Simulation summary

Calculations on LaAlIrO6 [P-31c] (at a temperature of 600 K) with r²SCAN yield a size of cubic forces relative to harmonic forces in per cent for classical thermal motion of 20, a four-phonon scattering as a percentage of all scattering of heat-carrying phonons of 9 and a 100 × κ_C/(κ_P + κ_C) of 17.
Calculations on a (100)-oriented cobalt diarsenide surface [P21/c] (As termination above Co) with r²SCAN yield a surface energy σ of 1.17 J/m^2.
Calculations on a (001)-oriented TlAgHgSe3 surface [Cm] with r²SCAN yield a surface energy σ of 0.25 J/m^2.
Calculations on CaDyTe2 [P4/mmm] with r²SCAN (remark: 4f moments left out) yield a net magnetization of 0.00 μ_B/atom.
Calculations on the (110) surface of HfZrO4 [I41md] (ending in 2 O over HfZr) with r²SCAN yield an out-of-plane displacement of outer oxygen atoms (positive away from the slab centre) of 0.03 Å.
With r2SCAN with HSE06 band edges, we obtain for a Ga/Si(001) Schottky contact a Schottky barrier height for electrons of 0.75 eV and a Schottky barrier height for holes of 0.37 eV. Experimentally, Ga on Si has a Schottky barrier for electrons of 0.72 eV (C-V).
With r2SCAN+rVV10, we obtain for InZr2S4 [P2/m] a bulk modulus B_0 of 38 GPa.
Calculations on Zr on Y's site in Y2O2Te [I4/mmm] (in the growth that favours it most) with r2SCAN with HSE06 band edges (remark: further charges may be stable) yield a formation energy (E_F = E_g/2) of -0.29 eV.
With r²SCAN, we obtain for La8Ir3 [R-3] a spectral extent of optical hyperbolicity of 0.00 eV and a mean interband ε″ (800–2500 nm) of 39.
With r2SCAN+rVV10, we obtain for C18H36F6N4NiO6S4 [P-1] a 2p orbital population per F atom (occupied states) of 5.1 and a barycentre of the filled part of the F 2p band referenced to the valence band edge E_v of -7.32 eV.
With r²SCAN, we obtain for Pd2Al [Pnma] an electric field gradient (EFG) V_zz at aluminum nuclei of 1.61 ×10²¹ V/m², a η_Q(Al) of 0.03, an Al quadrupolar coupling constant C_Q (absolute value) of 5.72 MHz and a highest ν_NQR(Al) of 1.72 MHz.
Calculations on ScHf2NbN4 [P2/m] with r²SCAN yield a reflectivity for light of wavelength 450 nm of 57 %, a reflectivity for light of wavelength 550 nm of 77 %, a reflectivity for light of wavelength 633 nm of 82 % and a reflectivity for light of wavelength 650 nm of 82 %.
With PBEsol, we obtain for InPtAl5 [P4/mmm] (remark: without LO-TO splitting) an ω_max(Γ) of 303 cm^-1.
Calculations on the (001) surface of Sr2Ag2NiO2Se2 [I4/mmm] (ending in half a plane of Ag over Se, from the bulk band edges) with r²SCAN yield a surface electron affinity of 4.70 eV.
With r²SCAN, we obtain for Mo2Rh4CoNi [Ima2] a volumetric mass density of 11.22 g/cc, a mean nearest-neighbour (NN) spacing of 2.618 Å, a lattice constant a of 8.563 Å, a cell parameter along the b axis of 5.376 Å, a cell parameter along the c axis of 9.273 Å and a mean Co–neighbor distance (12 nearest neighbors) of 2.656 Å.
Calculations on a (001)-oriented dibarium magnesium disilicate surface [P-421m] (2 Ba termination above 2 O, from the bulk band edges) with r²SCAN yield a surface electron affinity of -1.89 eV.
Calculations on Y2RuGa [P4/mmm] with r²SCAN yield an absorption cross section per unit volume of a small sphere in water from 400 to 700 nm of 15 μm²/μm³ and an absorption cross section per unit volume of a small sphere in water from 700 to 1350 nm of 5.8 μm²/μm³.
Calculations on UCuSn [P63/mmc] with r²SCAN yield a shear modulus μ of 43.6 GPa, a Young's modulus of elasticity of 110 GPa, a Poisson's ratio (μ) of 0.26, a volumetric mass density of 10.2 g/cc, a modulus of hydrostatic compression of 73.0 GPa and a universal anisotropy index A^U of 0.47.
Calculations on Ca3WO6(010)/BP(110) with r2SCAN+rVV10 yield a work of separation (WoS) of 1.42 J/m^2, a shortest interatomic distance across the interface of 1.47 Å and an interfacial dipole of -1.76 eV.
Calculations on NaAlAs [C2/m] with HSE06 yield a theoretical minimum direct band gap of 1.719 eV.
With r2SCAN+rVV10 with HSE06 band edges, we obtain for In vacancy in Zn3In2Se6 [R3] (site 3a at 0 0 0.5) (remark: further charges may be stable) an E(−2/−3) - E_VBM of 1.69 eV and an E_CBM - E(−2/−3) of 0.19 eV.
Calculations on the (010) surface of Ti2TaRu3 [Cmmm] (19.5 Å film) with PBEsol yield a surface energy σ of 2.58 J/m^2.
Calculations on Fd-3m MgSc2S4(100) on Pnma Ca2Ge(001), fit 2 with r2SCAN+rVV10 yield a work of separation (WoS) of 1.81 J/m^2, a shortest interatomic distance across the interface of 2.61 Å and an interfacial dipole of 2.18 eV.
With G0W0 from HSE06, we obtain for Rb2CdGe [Cmcm] (start: HSE06) a lowest direct QP gap from one-shot GW starting from HSE06 of 0.94 eV and a smallest vertical gap relative to the band gap E_g, both from HSE06-based G₀W₀ of 0.13 eV.
With PBEsol+DMFT, we obtain for ScCr5N6 [C2/m] (at 4 GPa) a maximum long-time d-shell magnetic moment in the paramagnetic phase of 2.782 μ_B and a max. d-shell μ_inst of 3.007 μ_B.
Calculations on TlCrTeO6 [P-31c] with r²SCAN yield an electric field gradient (EFG) V_zz at thallium nuclei of -3.39 ×10²¹ V/m², a η_Q(Tl) of 0.01, an electric field gradient (EFG) V_zz at chromium nuclei of 0.67 ×10²¹ V/m², a η_Q(Cr) of 0.11, a Cr quadrupolar coupling constant C_Q (absolute value) of 2.44 MHz and a highest ν_NQR(Cr) of 1.22 MHz.
With r²SCAN, we obtain for the 193Ir Mössbauer spectrum of ScRuIrSi [F-43m] an Ir isomer shift relative to Ir metal of -0.32 mm/s and an Ir quadrupole splitting of 0.00 mm/s.
With r2SCAN+rVV10 with HSE06 band edges, we obtain for interstitial cadmium (Cd_{i}) in ordered Cd0.5Zn0.5Te [P-4m2] (Δμ at the growth limit of lowest defect ΔH_f) (remark: further charges may be stable) a formation energy (E_F = E_g/2) of 1.75 eV.
Calculations on Te(10-10) with a hexagonal NbN(10-12) overlayer with r2SCAN+rVV10 with HSE06 band edges (remark: this method failed a lab check: a barrier's change between two metals on one substrate) yield a Schottky barrier height for electrons of 0.10 eV and a Schottky barrier height for holes of 0.31 eV.
With WC, we obtain for NbWVC3 [Cm] a density of states within about 0.2 eV of the Fermi energy of 0.639 states/eV per atom.
With r2SCAN+rVV10, we obtain for C18H20N2O6S2 [C2] a mean atomic volume of 9.4 A^3/atom. Experiment gives it a volume of 10.24 Å³/atom (293 K, diffraction).
With r²SCAN, we obtain for Cu3SiSeS3 [Cm] an imaginary part of the interband dielectric function at 3 eV of 1.6 and an imaginary part of the interband dielectric function at 5 eV of 8.3.